DFT results

At the r²SCAN+rVV10 level, C$_{11}$H$_{10}$BrNO$_{2}$ in P2$_{1}$, No. 4 shows an atomic volume of 9.8 A^3/atom. According to r2SCAN meta-GGA, LaZn in Pnma, No. 62 has an atomic volume of 27.1 A^3/atom. In experiments on LaZn (Pm-3m), the volume is 26.37 Å³/atom (diffraction). According to r2SCAN meta-GGA, UIrGe in Pnma has an atomic volume of 19.0 A^3/atom. According to PET-OMat-S (machine-learned potential), TaNbGe in P$\bar{6}$2m, No. 189 has an atomic volume of 17.3 A^3/atom. According to r2SCAN meta-GGA, Ni$_{2}$CoSi in F$\bar{4}$3m, No. 216 has an atomic volume of 10.4 A^3/atom. According to r2SCAN meta-GGA, MnNiAs in P4/nmm has an atomic volume of 13.9 A^3/atom. According to BEEF-vdW, InAu$_{2}$Bi in Pmma, No. 51 has an atomic volume of 26.3 A^3/atom. According to r2SCAN meta-GGA, Y$_{2}$RhPt$_{3}$Si$_{4}$ in P$\bar{4}$m2, No. 115 has an atomic volume of 16.9 A^3/atom. According to DFT (PBEsol), ordered Ga$_{0.25}$Sc$_{0.5}$Al$_{0.25}$N in Pmmm, No. 47 has an atomic volume of 10.2 A^3/atom. According to r2SCAN meta-GGA, Sc$_{2}$Rh$_{4}$Ir$_{2}$B in I4/mmm, No. 139 has an atomic volume of 14.1 A^3/atom. At the PET-OMat-S+D3(BJ) (machine-learned potential) level, C$_{4}$H$_{5}$N$_{3}$O$_{5}$ in P$\bar{1}$, No. 2 (at 1 gigapascals) shows an atomic volume of 9.0 A^3/atom. Measurements on C4H5N3O5 (P-1) at ambient pressure find a volume of 9.84 Å³/atom (170 K, diffraction). According to HSEsol, Nb4Mo3Pt in Pmmm has an atomic volume of 16.2 A^3/atom.